Simulation summary

At the r2SCAN level, PrZn₂PN₄ in I4̄2m, no. 121 (remark: 4f levels left out) shows an energy above hull of 0.0 meV/atom and a density of 6.33 g/cm³.

At the r²SCAN+rVV10 level, TlMgTeI in P3m1, no. 156 shows a nearest neighbours (Mg–I) of 2.75 Å, a nearest neighbours (Mg–Te) of 2.81 Å and a nearest neighbours (Tl–I) of 3.40 Å.

According to r2SCAN, Ta₃Sb(PO₄)₆ in R3, no. 146 has an energy above hull of 0.0 meV/atom, a cohesive energy of 5.93 eV/atom, a density of 4.17 g/cm³ and a formation energy with spin-orbit coupling of -2.547 eV/atom.

According to r2SCAN, Pb₂AlUS₆ in P2₁/c, no. 14 has a net moment of 0.00 μB/atom.

At the r2SCAN level, YbHf(PO₄)₂ in C2/m, no. 12 shows a nearest neighbours (P–O) of 1.50 Å, a nearest neighbours (Hf–O) of 2.03 Å and a nearest neighbours (Yb–O) of 2.37 Å.

According to SevenNet-l3i5 (machine-learned potential), CoPtF₆ in R3̄, no. 148 has a lowest optical phonon at the zone centre (negative if imaginary) of 101.6 cm⁻¹.

At the r²SCAN with spin–orbit coupling level, Fe5Ni6Ga in Immm shows a spin magnetisation of 1.55 T.

At the r2SCAN level, MnAu₄ in Immm, no. 71 shows a sizes of spin moments (with spin-orbit coupling, Mn) of 4.21 μB and a net spin moment (with spin-orbit coupling) of 4.30 μB per formula unit.

As measured, CaSiN2 (Pbca) has a volume of 12.11 Å³/atom (150 K, diffraction). According to HSE06, CaSiN₂ in I4̄2d, no. 122 has a volume of 12.0 Å³/atom.

At the r²SCAN+rVV10 shifted to the HSE06 gap level, C₇H₁₄ClNO₂ in P2₁/m, no. 11 shows an onset of direct absorption at 1 per μm of 6.85 eV, a theoretical onset above band gap of 0.15 eV, an onset of direct absorption at 10 per μm of 7.91 eV, a direct absorption at 589 nm of 0.00 per μm and an efficiency of an ideal solar cell 0.5 μm thick by direct absorption of 0.0 %.

At the r²SCAN with HSE06 band edges level, F on O's site in AuAsOS in P21 (site 2a at 0.08 -0.08 0.47, in the growth that favours it most) shows a formation energy with Fermi level in mid gap of 1.09 eV.

According to r²SCAN+rVV10, amorphous La60Ta40 oxide (remark: a learned potential made the glass) has a Cahill-Pohl minimum thermal conductivity at 300 K of 0.72 W/(m K), a Cahill-Pohl minimum thermal conductivity at high temperature of 0.77 W/(m K), a longitudinal speed of sound of 4.22 km/s and a transverse speed of sound of 2.16 km/s.